zinc-blende beryllium telluride | r2SCAN (remark: without LO-TO splitting) | highest phonon wavenumber at q = 0 (without LO–TO splitting) 455 cm-1; vs experimental value: BeTe (F-43m): highest zone-centre phonon 461 cm⁻¹ (film, Raman scattering)
NaAgSiF₆ (P312, No. 149) | r2SCAN | dNN(Si–F) 1.70 Å | dNN(Ag–F) 2.39 Å | dNN(Na–F) 2.46 Å
cadmium pyroborate (P1̄, No. 2), Cdᵢ defect | r²SCAN with HSE06 band edges (remark: further charges may be stable) | (2+/0) transition level above the valence band 3.20 eV | (2+/0) transition level below the conduction band 1.15 eV
Ta₃Nb₃As₃Sb₂P (C2, No. 5), -0.75% equibiaxial strain in (001) | r2SCAN | longest Nb–X distance (X = first-shell neighbor) 2.733 Å | strain perpendicular to the (001) plane 0.323 %
NaBiS2 (R3m), R3m order with 55% unlike pairs | PBEsol | mean atomic volume 23.7 Å^3/atom
Ca2MgCu2 (C2/c), (11-1) surface | r2SCAN | surface energy per unit area 0.76 J m⁻²
Hf₂NbGa₂ (P4/mbm, No. 127) | r2SCAN | average Bader volume of Hf 15.6 Å³ | average Bader volume of Nb 20.4 Å³ | average Bader volume of Ga 20.1 Å³
Cs3Rb3VBr8 (R-3m) | r²SCAN+U+rVV10 | magnetization 0.054 T
Ir₅Au (P4/mmm, No. 123) | optPBE-vdW (remark: without LO-TO splitting) | highest phonon wavenumber at q = 0 (without LO–TO splitting) 189 cm-1
Ru₂AlSi (P4/mmm, No. 123), 99Ru Mössbauer parameters | r2SCAN | Ru Mössbauer isomer shift with respect to ruthenium metal -0.42 mm/s | Mössbauer quadrupole coupling of ruthenium -0.02 mm/s | electric field gradient Vzz at Ru -0.29 ×10²¹ V/m² | Ru-site field-gradient asymmetry parameter 0.00
Ca4Hf4O11 (Pm) | r2SCAN (remark: signs depend on the cell's orientation) | r31 (electronic contribution) 1.22 pm/V | r53 (electronic contribution) 1.24 pm/V | r11 (electronic contribution) -1.58 pm/V | r51 (electronic contribution) 1.21 pm/V | r13 (electronic contribution) 1.31 pm/V | r42 (electronic contribution) 0.63 pm/V
Ba₂AcPaAs₄ (P2/m, No. 10) | r²SCAN+rVV10 | calculated bandgap energy 0.35 eV
CuHg₂AlS₄ (I4̄, No. 82), neutral V_Cu defect, Cu-rich limit | r2SCAN | ΔEf 0.87 eV
strontium stannate (R3̄c, No. 167), conduction-band electrons | HSE06+SOC | largest ratio of power factor to scattering time at 300 K 2.4 ×10¹⁰ W/(m K² s) | largest ratio of power factor to scattering time at 600 K 6.6 ×10¹⁰ W/(m K² s) | largest ratio of power factor to scattering time at 900 K 12 ×10¹⁰ W/(m K² s)
Ca₂Pd₂Zn (Immm, No. 71), +1.8% [010]/[100] shear strain | HSE12 | calculated bandgap energy 0.00 eV
RaGe₆N₈ (Imm2, No. 44) | r2SCAN | net magnetization 0.00 μ_B/atom